Within r²SCAN+rVV10, Au(001) on MgF2(100) (rutile structure) is found to have a spacing of 2.75 Å.
Within DFT (PBEsol), Ag2Zn2AlGaTe6 (P1) (remark: doubtful: the gap is so narrow that the bands may be inverted) is found to have a hole mass (harmonic mean over directions) of 0.586 m_e.
Within r²SCAN+rVV10, La(H2PO2)3·H2O (P-1) is found to have an elastic constant (C11) of 69.7 GPa, an elastic constant (C12) of 15.0 GPa, an elastic constant (C13) of 10.5 GPa, an elastic constant (C22) of 42.9 GPa, an elastic constant (C23) of 14.6 GPa and an elastic constant (C33) of 46.9 GPa.
Experimentally, SrZnO2 (Pnma) has a band gap of 3.95 eV (nanostructure, optical absorption edge). Within HSE12, the (010) facet of strontium zinc oxide (Pnma) (8.3 Å thick film) is found to have a calculated smallest direct gap of 3.396 eV.